| Crystal | Symmetry | System | Functional | Remark | Result | experimental value |
|---|---|---|---|---|---|---|
| LaFeSe3 | Pnma | treated as non-magnetic | DFT (PBEsol) | - | cell volume per atom 20.4 Å³/atom | - |
| SrAl2Se4 | Cccm | mobile electrons | r2SCAN + SOC | - | S at carrier concentration 1e+18 cm⁻³ and T = 300 K -457 μV K⁻¹; S at carrier concentration 1e+19 cm⁻³ and T = 300 K -269 μV K⁻¹; S at carrier concentration 1e+20 cm⁻³ and T = 300 K -138 μV K⁻¹ | - |
| HfNbMo | Imma | - | DFT (r2SCAN) | - | Fermi-level DOS projected onto Hf 5d orbitals (per eV per Hf atom) 1.15; Fermi-level DOS projected onto Nb 4d orbitals (per eV per Nb atom) 0.73; Fermi-level DOS projected onto Mo 4d orbitals (per eV per Mo atom) 0.51 | - |
| AcFeO3 | Imma | - | r2SCAN+U | - | electron effective mass for density of states calculations 15 m_0; electron effective density of states (Nc) at 300 K 1.5e+21 cm^-3; energy offset of the next same-spin conduction band 0.00 eV; hole effective mass 0.96 m_0; hole density-of-states effective mass 3.5 m_0; Nv at 300 K 1.6e+20 cm^-3 | - |
| Al3In2N5 | Immm | in the Sc3In2N5 lattice | DFT-LDA | - | calculated band gap 0.79 eV | - |
| Fe2TiO4 | Fd-3m | ion: H, by: interstitial, directions: 3 | a learned potential (on structures that it relaxed and DFT didn't) | - | energy barrier for interstitial hydrogen migration in three dimensions from a machine-learned interatomic potential 0.11 eV | - |
| ICl3 | P21/c | substitutional sulfur on the chlorine site (S(Cl)), 4e site (0.29, 0.08, 0.32) | r2SCAN+rVV10 with HSE06 band edges | - | charge-state transition level (0/-1) referenced to the VBM 1.65 eV; charge-state transition level (0/-1) under the CBM 1.24 eV | - |
| Cd5TeSe4 | I-4m2 | - | hybrid DFT (HSE06) | - | calculated smallest direct gap 1.34 eV; calculated band gap in the presence of spin-orbit coupling 1.11 eV | CdSe0.8Te0.2 (alloy, P63mc): band gap = 1.56 eV (film, optical absorption) |
| YAl3N4 | Cm | nitrogen antisite on the aluminum site (N(Al)), 2a site, fractional coordinates 0.75, 0, 0.41, growth limit where the defect forms most readily | r2SCAN with HSE06 band edges | further charges may be stable | formation energy E_f of the defect with charge +1 for a Fermi level at the top of the valence band 4.37 eV; formation energy E_f of the defect with charge 0 for a Fermi level at the top of the valence band 5.55 eV; formation energy E_f of the defect with charge -1 for a Fermi level at the top of the valence band 8.01 eV; formation energy E_f of the defect with charge -2 for a Fermi level at the top of the valence band 10.56 eV; formation energy E_f of the defect with charge -3 for a Fermi level at the top of the valence band 13.40 eV; formation energy E_f of the defect with charge -4 for a Fermi level at the top of the valence band 17.39 eV | - |
| AgGaSnSe4 | I-4 | - | r2SCAN+rVV10 | - | cell volume per atom 26.8 Å³/atom | - |
| LaCuAgIn | F-43m | - | DFT (r2SCAN) | - | avg. Bader charge (La) 1.39 e; avg. Bader charge (Cu) -0.55 e; avg. Bader charge (Ag) -0.66 e; avg. Bader charge (In) -0.19 e | - |
| Rb2GeO2Se | C2/m | - | r2SCAN+rVV10 | - | electron effective mass for density of states calculations 0.41 m_0; electron effective density of states (Nc) at 300 K 6.5e+18 cm^-3; energy offset of the second conduction band from the first 1.86 eV; hole effective mass 3.1 m_0; hole density-of-states effective mass 4.8 m_0; Nv at 300 K 2.6e+20 cm^-3 | - |
| MoWBC2 | Imm2 | m/n superlattice, m = 1, n = 1 | r2SCAN+rVV10 | - | calculated band gap 0.00 eV | - |
| Y5Zn4In | P4/mmm | - | DFT (r2SCAN) | - | mean atoms-in-molecules (AIM) basin volume for Y 17.8 Å3; mean atoms-in-molecules (AIM) basin volume for Zn 27.7 Å3; mean atoms-in-molecules (AIM) basin volume for In 34.3 Å3 | - |
| LaPd3Pt2 | P6/mmm | - | DFT (r2SCAN) | - | minimum Pd–Pt interatomic distance 2.70 angstrom; minimum La–Pt interatomic distance 3.12 angstrom | - |
| CrB-type NiB | - | - | hybrid DFT (HSE06) | - | lowest zone-center optical phonon frequency (negative if imaginary) 200.5 1/cm | - |